Computed values

compound; space group; system; theory; result; observed
cubic cadmium sulphide (110); F-43m; 8.4 Å thick film; GGA-PBEsol; calculated bandgap energy 1.61 eV; bulk CdS (zincblende, F-43m): band gap 2.4 eV (300 K, direct)
Sr4H4Br3Cl; I4mm; -; GGA-PBEsol; static εr 9.4; -
YRu2Si2; I4/mmm; -; GGA-PBEsol; "mass per unit volume 7.090 g cm⁻³; mean distance to the closest neighbouring atom 2.515 Å; lattice constant a 4.138 Å; c 9.499 Å; ⟨d⟩ from the Y site to its 18 NNs 3.203 Å"; a = 4.158, c = 9.546 Å (ThCr2Si2-type body-centered tetragonal, quoted experimental structure)
LiPaF6; Fm-3m; -; r²SCAN; "mass per unit volume 4.19 g cm⁻³; energy of cohesion 5.48 eV per atom"; -
wurtzite CdSe; P63mc; -3% biaxial strain in the (0001) plane; PBE+D3(BJ); "harmonic mean of the directional hole effective masses 0.179 mₑ; strain energy 13.10 meV atom⁻¹; ⟨σ∥⟩ (tension positive) -2.456 GPa"; unstrained CdSe (P63mc): hole mass 0.6 m_e (density-of-states)
VNb2TaO8; Cmmm; -; HSE; calculated bandgap energy 0.00 eV; -
RbO3I; R3m; -; SevenNet-0 (machine-learned potential); heat of formation -1.04 eV per atom; -
Ca4Si3O9(OH)2; Ama2; -; r²SCAN; "mass per unit volume 2.91 g cm⁻³; E_hull (compound itself excluded from the hull) 1 meV atom⁻¹; energy of cohesion 5.88 eV per atom"; Ca4Si3O9(OH)2 (foshagite, P-1): density 2.7 g/cm³
InGa2Sb3Te9; -; sheet; DFT-LDA; heat of formation -0.08 eV per atom; -
NaBeN; P-6m2; -; r2SCAN+rVV10; heat of formation -0.69 eV per atom; -
LaH (lanthanum monohydride); Fm-3m; -; PBEsol with the coupling to phonons; γ 2.35 mJ/(mol K²); -
PbAs2O6; P-31m; -; QSGW; calculated bandgap energy 5.47 eV; -
IrCu; P-6m2; -; GGA-PBEsol; "elastic modulus C13 158.1 GPa; elastic modulus C33 400.0 GPa; elastic modulus C44 62.84 GPa; free-carrier plasma energy averaged over all directions 6.026 eV; Drude ħω_p (ab-plane component) 6.675 eV; unscreened plasma frequency along c 4.454 eV"; -
LaIrCd2; Cmcm; -; GGA-PBEsol; net magnetization 0.00 μ_B/atom; -
rutile cobalt fluoride; -; -; r2SCAN+U; "mass per unit volume 4.59 g cm⁻³; E_hull (compound itself excluded from the hull) -367 meV atom⁻¹"; density 4.46 g/cm³ (298 K)
ScCuSn; P63mc; -; HSE; average volume per atom 19.2 Å3/atom; -